Ca2Pd3Cu (R-3m, #166), constrained to the Ca2Pd3Ag lattice | hybrid DFT (HSE06) | computed band gap: 0.00 eV
Rb3TcO4 (I-42m, #121), uniaxial strain ε = +2% along [100] | RS-DDH | computed band gap: 3.38 eV
monoclinic Cu2SnS3 | DFT (r2SCAN) | computed band gap: 0.00 eV
Np3P4 (I-43d, #220) | DFT (r2SCAN) | computed band gap: 0.32 eV
EuRhGa (P4/nmm) | LDA+U | computed band gap: 0.00 eV
Sr2BiSbO6 (R-3, #148), under an applied pressure of 4 GPa | WC | computed band gap: 2.35 eV
SrNi2O3 (Cmmm, #65) | hybrid DFT (HSE06) (remark: doubtful) | computed band gap: 1.96 eV
ZrAs4O12 (Pbcn, #60) | hybrid DFT (HSE06) | computed band gap: 5.09 eV
In2Ga3N2Sb3 (R3m) | DFT (r2SCAN) | computed band gap: 0.00 eV
SrCaFeN2 (C2/m), -2.25% uniaxial strain along [100] | hybrid DFT (HSE06) | computed band gap: 2.04 eV
cubic Sr2Si | hybrid DFT (HSE06) | computed band gap: 0.77 eV
ZrVI6 (P-31m, #162), under an applied pressure of 2 GPa | PBEsol0 (remark: not the ground state) | computed band gap: 2.01 eV
Zn5OS4 (I-4, #82) | hybrid DFT (HSE06) | computed band gap: 2.94 eV
Sr2GaSbP (P21/m), (010) surface, 6.6 Å film | hybrid DFT (HSE06) | computed band gap: 0.00 eV
SmOF (Pnma, #62) | hybrid DFT (HSE06) (remark: 4f levels left out) | computed band gap: 6.72 eV
Sr24Sb8(BTeO2)(BO3)7 (Amm2, #38) | r2SCANh | computed band gap: 2.77 eV
CeTa4O12 (I4/mmm, #139) | hybrid DFT (HSE06) | computed band gap: 2.65 eV
TlInP2Se6 (P-1, #2) | hybrid DFT (HSE06) | computed band gap: 2.18 eV
BaMgCdTe3 (Cmcm, #63) | DFT (r2SCAN) | computed band gap: 1.59 eV
Rb5Li6B11O22 (C2, #5), structure relaxed at the r²SCAN level | hybrid DFT (HSE06) | computed band gap: 6.09 eV
Hf5TaC6 (C2/m), (010) surface, 9.7 Å film | hybrid DFT (HSE06) | computed band gap: 0.00 eV
RbPuGe2Br8 (P-1, #2) | hybrid DFT (HSE06) | computed band gap: 2.92 eV
CaCu2In3 (P6/mmm, #191) | DFT (r2SCAN) | computed band gap: 0.00 eV
Sr2VO4 (P21/c) | hybrid DFT (HSE06) | computed band gap: 2.81 eV [lab value: Sr2VO4 (I4/mmm): band gap = 0.2 eV (film, optical conductivity)]
RbNaAgAs (P2_1/m, #11) | hybrid DFT (HSE06) | computed band gap: 1.37 eV
Tl2NiI6 (C2/m, #12) | r2SCAN+U+rVV10 | computed band gap: 0.00 eV
Ba2PaO4 (Pbam, #55) | hybrid DFT (HSE06) | computed band gap: 0.34 eV
BaAg2SnSe3Te (P1, #1) | hybrid DFT (HSE06) | computed band gap: 1.08 eV
Ca5P2 (C2/c, #15) | hybrid DFT (HSE06) | computed band gap: 0.00 eV
BSeF (Pm, #6) | hybrid DFT (HSE06) | computed band gap: 4.38 eV
Cr2MoVN4 (P-6m2, #187), biaxially strained by -2.25% in the (0001) plane | vdW-DF2 | computed band gap: 0.00 eV
Y3Co8Cu (R3m, #160) | DFT (r2SCAN) | computed band gap: 0.00 eV